As measured, PrN (Fm-3m, 8 atoms per cell, diffraction) is found to have a cell volume of 135.4 Å³.

TbCrO4 (I41/a, 24 atoms per cell, X-ray powder diffraction) was studied experimentally, and its cell volume equals 288 Å³.

Ba2Mn2Sb2O (P63/mmc, 14 atoms per cell, 295 K, powder X-ray diffraction) was studied experimentally, and its cell volume equals 381.9 Å³.

As measured, C23H19N3S2 (C2, 94 atoms per cell, 173 K, diffraction) is found to have a cell volume of 956.1 Å³.

As measured, Y6WO12 (R-3, hexagonal axes, Z = 3, diffraction) is found to have a cell volume of 766.5 Å³.

ScPdGe (hexagonal ZrNiAl type, P-62m, 9 atoms per cell, 300 K, powder X-ray diffraction) was studied experimentally, and its cell volume equals 153.5 Å³.

MgH2O2 (P-3m1, Z = 1, diffraction) was studied experimentally, and its cell volume equals 40.75 Å³.

K2PtCl6 (K2PtCl6 type, Fm-3m, Z = 4) was studied experimentally, and its cell volume equals 921.2 Å³.

As measured, YbNi4P2 (tetragonal ZrFe4Si2 type, P42/mnm, 14 atoms per cell, 300 K, powder X-ray diffraction) is found to have a cell volume of 178.6 Å³.

As measured, NaC4O2N11H6 (C2/c, 96 atoms per cell, 296 K, diffraction) is found to have a cell volume of 1030 Å³.

AgSbO3 (Fd-3m, 80 atoms per cell, 298 K, diffraction) was studied experimentally, and its cell volume equals 1075 Å³.

As measured, BaSm2ZnO5 (orthorhombic green phase (BaY2CuO5 type), Pnma, 36 atoms per cell, (Pbnm setting, x-ray powder Rietveld refinement) is found to have a cell volume of 527.1 Å³.

As measured, Ba3Lu4O9 (R3, hexagonal axes, 48 atoms per cell, diffraction) is found to have a cell volume of 779.5 Å³.

Be3P2H4O10 (C2/c, Z = 4, diffraction) was studied experimentally, and its cell volume equals 695.5 Å³.

As measured, SnTe (NaCl structure, Fm-3m, 8 atoms per cell) is found to have a cell volume of 250.5 Å³.

TaBO4 (zircon type, I41/amd, Z = 4) was studied experimentally, and its cell volume equals 211.8 Å³.

LiSrGaF6 (LiCaAlF6 type, P-31c, 18 atoms per cell) was studied experimentally, and its cell volume equals 238.6 Å³.

KTe (P63/mmc, 8 atoms per cell, diffraction) was studied experimentally, and its cell volume equals 341.6 Å³.

CoTiO3 (ilmenite, R-3, hexagonal axes, Z = 6, 150 K, neutron powder diffraction) was studied experimentally, and its cell volume equals 308.8 Å³.

As measured, YbNiGe2 (Immm, Z = 8, single crystal, 295 K, single-crystal X-ray diffraction) is found to have a cell volume of 543.4 Å³.

As measured, Nb2F5 (Im-3m, 42 atoms per cell, diffraction) is found to have a cell volume of 549.4 Å³.

As measured, Ba8Si46 (type-I clathrate, Pm-3n, 54 atoms per cell) is found to have a cell volume of 1093 Å³.

As measured, Co6Te5O16 (Pnma, 108 atoms per cell, diffraction) is found to have a cell volume of 1462 Å³.

As measured, HfCoSb (F-43m, 12 atoms per cell) is found to have a cell volume of 220.2 Å³.